| crystal | space group | case | method | calculated direct band gap [eV] | expt. |
|---|---|---|---|---|---|
| Sn2HfS2Se4 | P3m1 | - | HISS | 1.895 | - |
| magnesium ditantalate | P4$_2$/mnm | -1.5% biaxial strain in the (001) plane | LDA | 3.021 | MgTa2O6 (P42/mnm): optical gap = 4.28 eV (at an unstated temperature, from the absorption edge in transmission, on a single crystal) |